formula	space group	case	method	remark	result	experimental value
D022 VAl3	I4/mmm, #139	at 300 K	r²SCAN	-	cubic forces at classical thermal displacements percent of harmonic 12; four phonon percent of heat carrying phonons scattering 15; tunnelling percent of conductivity 0.00	-
YBiS3	P21/m	-	r2SCAN and r2SCAN+rVV10	-	electronic permittivity 7.08; ionic permittivity 10.8; refractive index 2.66; birefringence 0.501; reflectance below the gap 0.206; electronic polarisability 20.6 Å³ per formula unit	-
nickel palladium lead oxide NiPdPb2O8	Imm2, #44	-	PBEsol+DMFT	-	largest lasting moment of a d shell in the paramagnet 0.039 μB; largest instantaneous moment of a d shell 1.214 μB	-
Ca3In2Si3O12	Ia-3d	Si vacancy	r2SCAN with HSE06 band edges	further charges may be stable	emission width at 300 K (hole capture at charge -1) 0.77 eV	-
YAu4	I4/m	-	r²SCAN	-	absorption of a small sphere in water (400 to 700 nm) 18 μm²/μm³; absorption of a small sphere in water (700 to 1350 nm) 4.5 μm²/μm³	-
copper iron oxide CuFeO3	R-3, #148	-	r2SCAN+U	-	energy above hull 32 meV/atom; density 5.70 g/cm³	-
PTeO5(011)	Pnma, #62	-	r²SCAN	-	surface ionization energy 8.91 eV	-
SrRhPdGa2	P4/nmm	-	r²SCAN	-	formation energy -0.73 eV per atom	-
Na3AsS3	P213, #198	substitutional nitrogen impurity at the sulfur site, in the growth that favours it most	r2SCAN with HSE06 band edges	-	formation energy with Fermi level at valence band top (charge +2) 2.04 eV; formation energy with Fermi level at valence band top (charge +1) 2.29 eV; formation energy with Fermi level at valence band top (charge 0) 2.71 eV; formation energy with Fermi level at valence band top (charge -1) 4.54 eV	-
chalcopyrite ZnSiAs2	-	missing silicon atom	r2SCAN with HSE06 band edges	further charges may be stable	transition level above valence band (+2/+1) 0.14 eV; transition level below conduction band (+2/+1) 1.63 eV; transition level above valence band (+1/0) 0.42 eV; transition level below conduction band (+1/0) 1.34 eV; transition level above valence band (0/-2) 1.05 eV; transition level below conduction band (0/-2) 0.72 eV	-
ideal β-cristobalite SiO2	-	+3% uniaxial strain along [111]	PBE0@PBE	-	calculated smallest direct gap 7.798 eV	unstrained SiO2 (P42/mnm): optical gap 8.75 eV (single crystal, 290 K, optical absorption threshold)
calcium indium selenide CaIn2Se4	Cccm, #66	-	r2SCAN and r2SCAN+rVV10	-	static dielectric constant 13.7	-